## tetragonal V4Ru4Pt5 (I4/m)
r2SCAN results
volume: 14 Å³/atom

## monoclinic Ti2AuZnSb3 (Cm)
r²SCAN+rVV10 results
volume: 20 Å³/atom

## trigonal Pd2TeSe6 (P-31m)
r²SCAN+rVV10 results
volume: 21 Å³/atom

## Rh4Si3P (Pm)
r2SCAN results
volume: 14 Å³/atom

## tetragonal Rb2HgO2 (I4/mmm)
PBEsol results
volume: 24 Å³/atom
expt.: volume = 24.39 Å³/atom (diffraction)

## tetragonal ordered Hf0.5Zr0.25Ti0.25PdGe2 (I4mm)
r2SCAN results
volume: 17 Å³/atom

## hexagonal Nb4GeC2Sb (P-6m2)
PBEsol results
volume: 15 Å³/atom

## tetragonal Cu8Ga (I4/mmm)
GFN1-xTB (tight binding) results
volume: 15 Å³/atom

## orthorhombic Ba2In2O5 (barium indate) (Ima2)
r2SCAN results
volume: 17 Å³/atom
expt.: volume = 16.97 Å³/atom (diffraction)

## cubic Mg2SiSe4 (Fd-3m)
HSE06 results
volume: 22 Å³/atom

## tetragonal WO3 (P4/ncc)
vdW-DF3-opt1 results
volume: 13 Å³/atom
expt.: volume = 13.74 Å³/atom (diffraction)

## orthorhombic BaSiO3 (barium metasilicate) (P2_12_12_1)
r2SCAN results
volume: 16 Å³/atom

## orthorhombic BaPbTi2O6 (Pmm2)
SevenNet-l3i5 (machine-learned potential) results
remark: doubtful: it relaxed to a cell whose proportions differ from the given one's by over 8%
volume: 14 Å³/atom

## monoclinic Pd2Cu2Ag3 (Cm), under biaxial strain of +3% in the (010) plane
EAM (force field) results
volume: 15 Å³/atom

## Zn2GeSiAs4 (I-42m)
HSE06+D3 results
volume: 21 Å³/atom

## hexagonal Ni6Ge2Si (P-62m), under biaxial strain of +2% in the (0001) plane
PET-OMat-S (machine-learned potential) results
volume: 12 Å³/atom

## orthorhombic YTe3 (yttrium tritelluride) (Cmcm)
PBE0 results
volume: 30 Å³/atom

## trigonal HfRh2P2 (P-3m1)
r2SCAN results
volume: 16 Å³/atom

## monoclinic Fe13Si2 (C2/m)
r2SCAN results
volume: 12 Å³/atom

## orthorhombic GdCo5P3 (Pnma)
r2SCAN results
volume: 12 Å³/atom

## CsInBr3 (Imm2), -4.5% biaxial strain in the (001) plane
PBEsol results
volume: 41 Å³/atom

## trigonal RbHf7N8 (P-3m1)
r2SCAN results
volume: 13 Å³/atom

## trigonal NbWSSe3 (P3m1), under 4 GPa
r²SCAN+rVV10 results
volume: 19 Å³/atom

## alpha-beryllia, under 4 GPa
PBEsol+D3 results
volume: 7 Å³/atom
expt.: BeO (P63mc) at ambient pressure: volume = 6.90 Å³/atom (diffraction)

## Sr6MgMo3O14 (P1)
r²SCAN+U results
volume: 14 Å³/atom

## rhombohedral Tl2MnCr3F12 (R-3m)
r²SCAN+U results
volume: 16 Å³/atom

## cubic Ba6Ge2ON (Fm-3m)
r²SCAN+rVV10 results
volume: 31 Å³/atom

## YPtCuIn (F-43m)
r2SCAN results
volume: 19 Å³/atom

## monoclinic Cs2Bi6O3S6Cl2 (C2/m)
r²SCAN+rVV10 results
volume: 25 Å³/atom

## MgCr2Ir3 (P4/mmm)
r2SCAN results
volume: 14 Å³/atom

## KGaGeSe4 (I-4)
PET-OMAD-S+D3(BJ) (machine-learned potential) results
volume: 27 Å³/atom

## rhombohedral CaMnF6 (R-3), ε_[0001] = -1.5%, uniaxial
r2SCAN results
volume: 14 Å³/atom